C₁₁H₇Br₂N₅O₆ in P-1, No. 2
functional: HSE06
theoretical band gap E_g: 2.29 eV

Cs₂VBr₅ in I4mm, No. 107
functional: HSE06
theoretical band gap E_g: 2.60 eV

C₉H₁₄ClNO₄ in P-1, No. 2
functional: r2SCAN+rVV10
average QTAIM atomic volume of C: 10.1 Å3
average QTAIM atomic volume of H: 5.5 Å3
average QTAIM atomic volume of O: 16.5 Å3
average QTAIM atomic volume of N: 12.6 Å3
average QTAIM atomic volume of Cl: 5.5 Å3

BaPaBeAs₃ in P2₁/m, No. 11
functional: r2SCAN+rVV10
average QTAIM atomic volume of Ba: 27.9 Å3
average QTAIM atomic volume of Pa: 21.1 Å3
average QTAIM atomic volume of Be: 3.1 Å3
average QTAIM atomic volume of As: 35.6 Å3

La4Ni3Ag in Pmm2
functional: r2SCAN
unscreened free-electron (Drude) plasma energy: 3.59 eV
unscreened plasma energy (minimum over polarisation directions): 3.20 eV
lowest plasmon excitation energy: 11.34 eV
LSPR quality factor −ε′/ε″ (λ = 633 nm): 0.04
absorptance averaged over the solar spectrum in the opaque limit: 42 %
visible light transmittance of a 10 nm film: 24 %

Pd2Ag3Au in P-3m1
functional: r2SCAN
intensity reflection coefficient at 450 nm: 56 %
intensity reflection coefficient at 550 nm: 66 %
intensity reflection coefficient at 633 nm: 68 %
intensity reflection coefficient at 650 nm: 68 %

AgZnGaS₃ in Cm, No. 8
functional: PBEsol
formation enthalpy: -0.61 eV/atom

CoNi2Si6 in Immm
functional: PBEsol
smallest principal value of the phonon-limited resistivity tensor at room temperature: 6.76 micro-ohm cm
maximum-to-minimum directional resistivity ratio: 1.03
ρ_ph(77 K) from Ziman's resistivity formula: 0.64 micro-ohm cm
temperature coefficient of the phonon-limited resistivity at room temperature: 0.418 % per K
electron mean free time in the Drude model at room temperature: 27.3 fs
Drude plasma frequency ω_p from PBEsol: 5.11 eV

AgAu in Pmma, No. 51
functional: r2SCAN
V/N: 17.4 A^3/atom

ScBiSb₂Se₆ in Cm, No. 8
functional: SG4
remark: doubtful: it includes the strain energy of another functional's geometry
formation enthalpy: -0.62 eV/atom

PdPt₂Ag₄ in R-3m, No. 166
functional: r2SCAN
imaginary part of the interband dielectric function at 0.5 eV: 33
imaginary part of the interband dielectric function at 0.75 eV: 29
imaginary part of the interband dielectric function at 1 eV: 29
imaginary part of the interband dielectric function at 1.25 eV: 20
imaginary part of the interband dielectric function at 1.5 eV: 14
imaginary part of the interband dielectric function at 2 eV: 14

C54 TiSi2 in Fddd, Ni substituting for Ti, 1 in 12
functional: HSE06
energy of substitution: 2.27 eV

Ba₃YInS₆ in R-3c, No. 167, conduction-band electrons
functional: HSE06 with spin–orbit coupling
peak relaxation-time-normalized power factor at room temperature: 9.0 ×10¹⁰ W/(m K² s)

ZrIr₂/aluminum nitride (000-1) stack
functional: r2SCAN
interface energy per unit area: 1.96 J m⁻²

K₄Ce₃InS₈ in R-3m, No. 166
functional: HSE06
theoretical band gap E_g: 1.62 eV

C₂₈H₂₀N₂O₂S₂ in P2₁/c, No. 14
functional: r2SCAN+D3(BJ)
V/N: 9.8 A^3/atom
measured: volume = 10.08 Å³/atom (123 K, diffraction)

In₆TeSe₂S₃ in P3m1, No. 156, -1% [11-20] uniaxial strain
functional: HSE06+D3
V/N: 29.4 A^3/atom

AgAlTeS in I2₁2₁2₁, No. 24
functional: r2SCAN
calculated density: 4.77 g/cm^3
decomposition energy ΔE_d (compound minus competing phases): 53 meV per atom
atomisation energy per atom: 3.56 eV/atom

Ni₈Ir in I4/mmm, No. 139
functional: PBEsol
electron-phonon resistivity at 300 K: 5.7 micro-ohm cm

C15H17AuBrN5 in P-1
functional: r2SCAN+rVV10
E_above_hull: 218 meV per atom
atomisation energy per atom: 4.77 eV/atom
calculated density: 2.19 g/cm^3
DFT+SOC formation energy: -0.031 eV/atom

Si(001)/PtSi(001) heterointerface with N atoms occupying Si sites, 0.84·10¹⁴ at./cm²
functional: HSE06
remark: another sort of site lies lower; the reference site may not be converged; this method puts another site lower; an idealized interface; the same calculation in r2SCAN failed its lab check
segregation energy E_seg from the PtSi interior: -2.70 eV

C₁₂H₂₁NO in P-1, No. 2
functional: r2SCAN+rVV10
⟨q_Bader⟩(C): 0.14 e
⟨q_Bader⟩(H): 0.04 e
⟨q_Bader⟩(O): -1.18 e
⟨q_Bader⟩(N): -1.35 e

Nb2MoGe2 in P4/mbm, (211) surface, slab: large
functional: r2SCAN
DFT-r2SCAN adsorption energy of atomic carbon: 1.38 eV
DFT-r2SCAN adsorption energy of atomic oxygen: -2.16 eV
r2SCAN adsorption energy of C relative to that of O: 3.54 eV

Ag₃O in P-31m, No. 162
functional: HSE06 with spin–orbit coupling
conductivity-to-relaxation-time ratio (undoped, a direction, 300 K): 2.5 ×10¹⁸ per Ω m s
conductivity-to-relaxation-time ratio (undoped, a direction, 600 K): 7.6 ×10¹⁸ per Ω m s
conductivity-to-relaxation-time ratio (undoped, a direction, 900 K): 14 ×10¹⁸ per Ω m s
undoped electrical conductivity over relaxation time along the c axis at room temperature: 3.5 ×10¹⁸ per Ω m s
undoped electrical conductivity over relaxation time along the c axis at 600 K: 10 ×10¹⁸ per Ω m s
undoped electrical conductivity over relaxation time along the c axis at 900 K: 19 ×10¹⁸ per Ω m s

Au8Al2Ge in C2/m
functional: r2SCAN
electron occupation of the 5d subshell per gold atom: 9.7
E_F-referenced center of mass of the occupied Au 5d partial DOS: -5.04 eV
electron occupation of the 3p subshell per aluminum atom: 2.5
E_F-referenced center of mass of the occupied Al 3p partial DOS: -4.73 eV
electron occupation of the 4s subshell per germanium atom: 1.8
E_F-referenced center of mass of the occupied Ge 4s partial DOS: -8.28 eV

Rb2Pt3TiI6Cl6 in P-1
functional: r2SCAN
magnetic moment per atom: 0.00 μB/atom

C₄H₄I₂CdN₂ in C2/c, No. 15
functional: r2SCAN+D3(BJ)
electron band mass: 1.85 m₀

Dy₃Co₆Sn₅ in Immm, No. 71
functional: r2SCAN
C44: 59.3 GPa
C55: 81.1 GPa
C66: 45.4 GPa

SrNi₄In in F-43m, No. 216
functional: r2SCAN
imaginary part of the interband dielectric function at 3 eV: 8.0
imaginary part of the interband dielectric function at 5 eV: 6.2

Ca₄Mg in I4/m, No. 87
functional: PET-OMAD-S (machine-learned potential)
remark: without LO-TO splitting
top zone-centre optical mode: 173 cm-1

rhombohedral ScCuO₂
functional: PBEsol
remark: doubtful: two programs disagree under PBEsol
α_V/3 (300 K): 3.039 ppm/K

KVHBP₂O₉ in P-1, No. 2
functional: r2SCAN+U
magnitude of the V quadrupole coupling constant: 9.44 MHz
highest ν_NQR(V): 1.94 MHz
main component V_zz of the EFG tensor at H: 4.22 ×10²¹ V/m²
hydrogen electric field gradient (EFG) asymmetry parameter: 0.11
magnitude of the H quadrupole coupling constant: 0.292 MHz
highest ν_NQR(H): 0.227 MHz